Calculated properties

With r2SCAN+rVV10, we obtain for HfIBr (Pnma) a ρ_calc of 7.56 g/cc, an E_hull (compound itself excluded from the hull) of 58 meV per atom and a cohesive energy of 4.29 eV atom⁻¹.
With r2SCAN+U, we obtain for monoclinic MoLiP2O7 (C2) a ρ_calc of 3.69 g/cc.
Calculations on L10-ordered IrMn with DFT (PBE) yield a ρ_calc of 15.33 g/cc, an E_hull (compound itself excluded from the hull) of -156 meV per atom, a cohesive energy of 5.94 eV atom⁻¹ and a total DOS at the Fermi energy of 0.43 per eV per atom.
Calculations on tetragonal Os2LaSi2 (I4/mmm) with DFT (PBEsol) yield a ρ_calc of 10.92 g/cc, a mean distance to the closest neighbouring atom of 2.566 Å, a lattice parameter along the a axis of 4.196 Å, a lattice parameter c of 9.942 Å and an average Os-site bond length (4 nearest neighbors) of 2.395 Å. Experimentally, it has a = 4.199 Å.
With DFT (r2SCAN), we obtain for orthorhombic CaSc2O4 (calcium scandium oxide) (Cmcm) a ρ_calc of 3.89 g/cc, an E_hull (compound itself excluded from the hull) of 16 meV per atom and a cohesive energy of 6.75 eV atom⁻¹. Experimentally, CaSc2O4 (Pnma) has a density of 3.89 g/cm³.
Calculations on orthorhombic Ti3ZrH4 (Pmmm) with DFT (PBEsol) yield a ρ_calc of 4.76 g/cc and a total DOS at the Fermi energy of 0.58 per eV per atom.
With DFT (r2SCAN), we obtain for hexagonal Mg3Ca3Sb4 (P63mc) a ρ_calc of 3.88 g/cc and a cohesive energy of 3.11 eV atom⁻¹.
With DFT (r2SCAN), we obtain for RuIrO4 (I41md) a ρ_calc of 9.38 g/cc, a cohesive energy of 5.21 eV atom⁻¹ and a total DOS at the Fermi energy of 0.226 per eV per atom.
With DFT (r2SCAN), we obtain for orthorhombic PtYGe (Pnma) a ρ_calc of 10.19 g/cc, an E_hull (compound itself excluded from the hull) of -82 meV per atom, a cohesive energy of 5.79 eV atom⁻¹ and a total DOS at the Fermi energy of 0.39 per eV per atom.
Calculations on monoclinic IrFeSrNaO6 (P21) with r2SCAN+U yield a ρ_calc of 6.47 g/cc and an E_hull (compound itself excluded from the hull) of -1 meV per atom.
With DFT (r2SCAN), we obtain for cubic GaCuPd2 (Fm-3m) a ρ_calc of 10.49 g/cc, a cohesive energy of 4.21 eV atom⁻¹ and a total DOS at the Fermi energy of 0.40 per eV per atom.
With r2SCAN+U+rVV10, we obtain for hexagonal WCl3 (tungsten trichloride) (P63/mcm) a ρ_calc of 4.77 g/cc.